| Compound | Symmetry | Functional | r2SCAN-calculated heat capacity Cp at 300 K [J/(mol K)] | experimental value |
|---|---|---|---|---|
| CaFeOSe | Pnma, No. 62 | r²SCAN, quasi-harmonic to first order, at constant pressure, with the electrons' part, if any | 88.8 | - |
| phosphorus oxynitride (PON) | I4_1/a, No. 88 | r²SCAN, quasi-harmonic to first order, at constant pressure, with the electrons' part, if any | 41.4 | - |
| TiNb3B8 | P6/mmm, No. 191 | r²SCAN, quasi-harmonic to first order, at constant pressure, with the electrons' part, if any | 196 | - |
| zincblende magnesium sulfide (MgS) | - | r²SCAN, quasi-harmonic to first order, at constant pressure, with the electrons' part, if any | 43.8 | MgS (Fm-3m): heat capacity = 45.6 J/(mol K) (298.15 K, evaluated compilation) |
| BaLaGa3O7 | Cmm2, No. 35 | r²SCAN, quasi-harmonic to first order, at constant pressure, with the electrons' part, if any | 238 | - |
| Zr4InC2 | Cmcm, No. 63 | r²SCAN, quasi-harmonic to first order, at constant pressure, with the electrons' part, if any | 154.0 | - |
| Nb2Ni | Fmmm, No. 69 | r²SCAN, quasi-harmonic to first order, at constant pressure, with the electrons' part, if any | 73.2 | - |
| ordered ZrSn0.25Si0.75 | P2_1/m, No. 11 | r²SCAN, quasi-harmonic to first order, at constant pressure, with the electrons' part, if any | 46.0 | - |
| BaInO3 | Pm-3m, No. 221 | r²SCAN, quasi-harmonic to first order, at constant pressure, with the electrons' part, if any | 116.0 | - |
| AlAsO4 | I41md | r²SCAN, quasi-harmonic to first order, at constant pressure, with the electrons' part, if any | 97.8 | - |
| orthorhombic LaInO3 | Pnma | r²SCAN, quasi-harmonic to first order, at constant pressure, with the electrons' part, if any | 105.5 | - |
| Cu3Ge | P63/mmc | r²SCAN, quasi-harmonic to first order, at constant pressure, with the electrons' part, if any | 100.4 | - |